{"compound": "Ru3Ir4Co", "space_group": "Amm2, orthorhombic", "system": "-1.5% [100] uniaxial strain", "method": "DFT-PBEsol", "cell volume per atom [Å3/atom]": 13}
{"compound": "KFe(HPO3)2", "space_group": "P63mc, hexagonal", "method": "r2SCAN+U", "largest sphere-integrated spin magnetic moment [Bohr magnetons]": 4.09, "altermagnetic stabilisation energy, min E_other − min E_AM [meV per magnetic atom]": -9.2}
{"compound": "Mn3B4", "space_group": "Immm", "method": "r2SCANh", "spin magnetic moment of Mn [Bohr magnetons]": 2.85, "expt.": "ordered moment = 2.92 μB (powder, for Mn, Mn at 2(c) site, neutron diffraction)"}
{"compound": "Rb2CaTa2O7", "space_group": "I4/mmm, tetragonal", "method": "DFT-r2SCAN", "m*_DOS (electrons) [mₑ]": 1.1, "effective conduction band density of states (300 K) [cm^-3]": 3e+19, "gap to the next-higher conduction band [eV]": 0.13, "hole effective mass m_h* [mₑ]": 3.5, "m_h* (DOS) [mₑ]": 9.3, "effective density of states in the valence band at 300 K [cm^-3]": 7.1e+20}
{"compound": "La3PtTe2(100)", "space_group": "I4/mmm, tetragonal", "system": "4.5 Å thin film", "method": "DFT-HSE06", "remark": "doubtful: it includes the strain energy of another functional's geometry", "surface energy σ [J/m²]": 0.7}
{"compound": "Li2VF5·H2O", "space_group": "P-1, triclinic", "method": "DFT-HSE06", "magnitude of the largest V magnetic moment within atomic spheres [Bohr magnetons]": 1.52}
{"compound": "CrFe5", "space_group": "C2/m, monoclinic", "method": "DFT-r2SCAN", "stiffness coefficient c46 [GPa]": 0.3}
{"compound": "BaCa2Mg(110)", "space_group": "P4mm, tetragonal", "system": "5.8 Å thin film", "method": "r2SCAN+SOC", "workfunction [eV]": 2.6}
{"compound": "MgCoBO4", "space_group": "Pnma, orthorhombic", "system": "substitutional nitrogen on the oxygen site, multiplicity 4, Wyckoff letter c, fractional position 0.42, 0.25, 0.25", "method": "r2SCAN with HSE06 band edges", "E(+1/0) - E_VBM [eV]": 1.28, "donor ionization energy (+1/0) [eV]": 3.12, "acceptor ionization energy (0/−1) [eV]": 2.88, "E_CBM - E(0/−1) [eV]": 1.53}
{"compound": "aluminium tantalate", "space_group": "I41md, tetragonal", "method": "DFT-HSE06", "high-frequency dielectric constant ε_∞": 4.08, "refractive index (RI)": 2.02, "linear birefringence": 0.032, "below-gap reflectance": 0.114, "electronic dipole polarizability [Å³ per formula unit]": 7.48}
{"compound": "RbTaCl6", "space_group": "R-3m, rhombohedral", "method": "DFT-HSE06", "remark": "doubtful: two programs disagree under PBEsol", "a [Å]": 10.00}
{"compound": "NaLaFeWO6", "space_group": "P21, monoclinic", "method": "r2SCAN+U", "m*_DOS (electrons) [mₑ]": 13, "effective conduction band density of states (300 K) [cm^-3]": 1.2e+21, "separation between the lowest conduction band and the next one of the same spin [eV]": 0.00, "hole effective mass m_h* [mₑ]": 6.6, "m_h* (DOS) [mₑ]": 15, "effective density of states in the valence band at 300 K [cm^-3]": 1.5e+21}
{"compound": "Sr2CuGe2O7", "space_group": "P-421m", "method": "DFT-r2SCAN", "magnetic moment [μ_B/atom]": 0.0}
{"compound": "Sc4BiSbSe2", "space_group": "P2/m", "method": "DFT-r2SCAN", "DOS at the Fermi level (SOC included) [per eV per atom]": 0.50}
{"compound": "CuMg14CoO16", "space_group": "Pmmm, orthorhombic", "method": "r2SCAN+U", "d_NN(Cu–O) [Å]": 2.03, "d_NN(Mg–O) [Å]": 2.03, "d_NN(Co–O) [Å]": 2.10}
{"compound": "tellurobismuthite (bismuth(III) telluride)", "system": "free holes", "method": "HSE06 with spin–orbit coupling", "thermopower at 900 K for a doping level of 1e+19 cm⁻³ [μV K⁻¹]": 33, "thermopower at 900 K for a doping level of 1e+20 cm⁻³ [μV K⁻¹]": 166, "thermopower at 900 K for a doping level of 1e+21 cm⁻³ [μV K⁻¹]": 117}
{"compound": "K3Y2HfS6", "space_group": "C2/m, monoclinic", "method": "DFT-r2SCAN", "small-sphere absorption in water over the 400–700 nm range [μm²/μm³]": 1.7, "small-sphere absorption in water over the 700–1350 nm range [μm²/μm³]": 5.7}
{"compound": "AgSiSb", "space_group": "R3m, rhombohedral", "method": "PET-OMat-S (machine-learned potential)", "cell volume per atom [Å3/atom]": 29}
{"compound": "Ge covered by amorphous Si0.6Ti0.4O2", "method": "DFT-r2SCAN", "remark": "a learned potential made the glass; this method failed its lab check", "density of the dielectric [g/cm3]": 2.410, "optical dielectric constant of the insulator": 2.713}
{"compound": "PdGa3Sn", "space_group": "P21/m, monoclinic", "method": "DFT-r2SCAN", "Pd 4d contribution to N(E_F) in states per eV per Pd atom": 0.18, "Ga 4s contribution to N(E_F) in states per eV per Ga atom": 0.099, "Ga 4p contribution to N(E_F) in states per eV per Ga atom": 0.19, "Sn 5s contribution to N(E_F) in states per eV per Sn atom": 0.099, "Sn 5p contribution to N(E_F) in states per eV per Sn atom": 0.32}
{"compound": "Sc3B4O", "space_group": "R-3m", "method": "DFT-r2SCAN", "energy released on reaction with solid magnesium [eV per Mg atom]": 0.00, "first-step mass gain due to Mg uptake [%]": 0.0}
{"compound": "CaIn15Sn4", "space_group": "P4/mmm", "method": "DFT-r2SCAN", "In 5s PDOS per atom integrated over occupied states": 1.4, "barycentre of the filled part of the In 5s band referenced to the Fermi energy [eV]": -4.54, "In 5p PDOS per atom integrated over occupied states": 1.8, "barycentre of the filled part of the In 5p band referenced to the Fermi energy [eV]": -3.56, "Sn 5s PDOS per atom integrated over occupied states": 1.6, "barycentre of the filled part of the Sn 5s band referenced to the Fermi energy [eV]": -6.44}
{"compound": "ZrNi4Sn", "space_group": "F-43m, cubic", "method": "DFT-r2SCAN", "wavelength of the dip in R(λ) [nm]": 670, "reflectance at the dip [%]": 57}
{"compound": "hafnium pyrophosphate", "space_group": "P-1, triclinic", "method": "DFT-r2SCAN", "cell volume per atom [Å3/atom]": 15}
{"compound": "BaIn2O4(001)", "space_group": "P21/c, monoclinic", "system": "outermost layer O, subsurface BaIn2O2", "method": "DFT-r2SCAN", "surface energy σ [J/m²]": 1.1}
{"compound": "Ca2Fe2CP2", "space_group": "C2/m, monoclinic", "method": "DFT-r2SCAN", "N(E_F) [per eV per atom]": 0.23}
{"compound": "V3Se4", "space_group": "P-1, triclinic", "system": "uniaxially strained by +2.25% along [100], zero transverse strain", "method": "PBEsol+DMFT", "largest long-lived d-shell local moment in the paramagnetic state [Bohr magnetons]": 2.220, "max. instantaneous d moment [Bohr magnetons]": 2.619}
{"compound": "bismuth oxysulfide", "space_group": "P-3m1, trigonal", "system": "-2% (0001) biaxial strain", "method": "AM05", "remark": "without LO-TO splitting", "top zone-centre optical mode [1/cm]": 381}
{"compound": "cadmium polonide", "space_group": "F-43m, cubic", "method": "HSE06+D3", "calculated energy band gap [eV]": 0.3}
{"compound": "Ba2SrSnN", "space_group": "P4/mmm, tetragonal", "method": "r2SCAN+rVV10", "abs(C_Q) for N [MHz]": 1.35, "maximum nitrogen nuclear quadrupole resonance (NQR) frequency [MHz]": 1.18}
{"compound": "BiCdO2Cl", "space_group": "P21/m, monoclinic", "method": "HSEsol", "cell volume per atom [Å3/atom]": 18, "expt.": "volume = 18.65 Å³/atom (293 K, diffraction)"}
{"compound": "Ga2BiP", "space_group": "I-42d, tetragonal", "method": "DFT-HSE06", "calculated minimum direct energy gap [eV]": 0.55}